{"compound": "rock-salt AsSn", "space_group": "Fm-3m, No. 225", "system": "P = 3 GPa", "method": "PBEsol", "resistivity at 300 K [μΩ cm]": 6, "experiment": "AsSn (Fm-3m) at ambient pressure: resistivity 50 μΩ cm (298 K)"}
{"compound": "1T-PdTe₂", "system": "P = 1.5 GPa", "method": "PBEsol", "remark": "doubtful", "mean Fermi velocity [10⁵ m/s]": 6.483}
{"compound": "AlAs", "method": "PBE+rVV10L", "volume [Å³ per atom]": 23, "experiment": "volume 22.67 Å³/atom (diffraction)"}
{"compound": "H₂O₃Zr₂", "space_group": "R-3m, No. 166", "method": "perturbation theory for the Raman spectrum (r²SCAN, on vdW-DF3-opt2's modes)", "scattering efficiency of the strongest Raman line between 700 and 1400 cm⁻¹ [10⁻⁹ per cm and steradian]": 379.7, "share of the strongest Raman line between 700 and 1400 cm⁻¹ in the area of all above 50 cm⁻¹, longitudinal ones aside [%]": 24, "scattering efficiency of all the Raman lines between 700 and 1400 cm⁻¹, longitudinal ones aside [10⁻⁹ per cm and steradian]": 660.1}
{"compound": "K₂O", "space_group": "Fm-3m, No. 225", "method": "HSE06+D3", "computed least direct gap [eV]": 4.01, "density [g/cm³]": 2.58, "energy above competing phases [meV/atom]": -247, "experiment": "density 2.32 g/cm³ (cubic, 298 K)"}
{"compound": "Ga₂LiRh", "space_group": "Fm-3m, No. 225", "method": "revTPSS", "volume [Å³ per atom]": 13, "experiment": "volume 13.55 Å³/atom (diffraction)"}
{"compound": "Se₂Ta", "space_group": "P6₃/mmc, No. 194", "system": "nanosheet, 2-layer", "method": "PBE+D3(BJ)", "cleavage energy [J/m²]": 0.6}
{"compound": "BF₄Li", "space_group": "I-42m, No. 121", "method": "HSEsol", "volume [Å³ per atom]": 11, "experiment": "BF4Li (P3121): volume 12.67 Å³/atom (200 K, diffraction)"}
{"compound": "Pb2AcF7", "space_group": "R3m", "method": "r²SCAN+rVV10", "density [g/cm³]": 8.08, "energy above competing phases [meV/atom]": 34, "cohesive energy [eV/atom]": 5.00}
{"compound": "Ge₂S₃SeSr₂", "space_group": "P2₁, No. 4", "method": "r²SCAN+rVV10", "volume [Å³ per atom]": 24}
{"compound": "Hf₂N₃Ti", "space_group": "P-3m1, No. 164", "method": "PBE", "formation energy [eV per atom]": -1.9}
{"compound": "GePd", "system": "(001)-cut slab, approx. thickness 10 Å, Al instead of the outermost Ge", "method": "rVV10", "remark": "doubtful", "density of states within about 0.2 eV of the Fermi level [states/eV per atom]": 0.287}
{"compound": "F₂TeTh(101)", "space_group": "P4/nmm, No. 129", "method": "HSE06, with the vacuum from r²SCAN+rVV10", "surface ionisation energy by HSE06 [eV]": 6.42, "surface electron affinity by HSE06 at the most stable face [eV]": 3.82}
{"compound": "HgMn₂O₄", "space_group": "I4₁/amd, No. 141", "method": "r²SCAN+U", "largest altermagnetic splitting [eV]": 0.40, "mean altermagnetic splitting [eV]": 0.098}
{"compound": "F₆GdNa₃", "space_group": "P2₁/c, No. 14", "method": "r²SCAN+rVV10", "density [g/cm³]": 4.02, "energy above competing phases [meV/atom]": 99, "cohesive energy [eV/atom]": 4.80}
{"compound": "Hf₄Li₂Mg₂Os₃", "space_group": "I4/mmm, No. 139", "system": "NM calculation", "method": "r2SCAN", "density [g/cm³]": 10.62, "cohesive energy [eV/atom]": 5.49, "states at Fermi level [per eV per atom]": 0.46}
{"compound": "B₂BaSe₄", "space_group": "I422, No. 97", "method": "r2SCAN", "net magnetic moment [μB per atom]": 0.0}
{"compound": "HO₂V", "space_group": "Pna2₁, No. 33", "method": "r²SCAN+rVV10", "density [g/cm³]": 4.30, "energy above competing phases [meV/atom]": 8, "cohesive energy [eV/atom]": 5.35, "states at Fermi level [per eV per atom]": 0.03, "experiment": "HO2V (montroseite, Pnma): density 4 g/cm³"}
{"compound": "V₂W₃", "space_group": "C2/m, No. 12", "method": "PBEsol", "lattice constant a [Å]": 12.60, "lattice constant b [Å]": 4.352, "lattice constant c [Å]": 2.699, "density [g/cm³]": 14.81, "mean distance to the nearest neighbour [Å]": 2.610, "β of the conventional cell [°]": 98.08}
{"compound": "AsTeTh", "space_group": "P4/nmm, No. 129", "method": "r²SCAN+rVV10, from the optical spectrum", "plasma energy of the free electrons [eV]": 4.49}
{"compound": "L12 Al₃Sc", "system": "(111) plane strained biaxially by +2.4%", "method": "PET-OMat-S (machine-learned potential)", "energy relative to the unstrained cell [meV/atom]": 9.975, "mean in-plane stress, positive in tension [GPa]": 3.784}
{"compound": "ferroelectric LiNbO3", "space_group": "R3c", "method": "LDA", "remark": "doubtful: it includes the strain energy of another functional's geometry", "formation energy [eV per atom]": -2.9, "experiment": "formation enthalpy -1338 kJ/mol"}
{"compound": "Cu₂GaInO₄", "space_group": "R-3m, No. 166", "method": "LDA", "computed band gap [eV]": 0.4}
{"compound": "S₂ScTm", "space_group": "P-3m1, No. 164", "method": "PBE", "bulk modulus [GPa]": 97}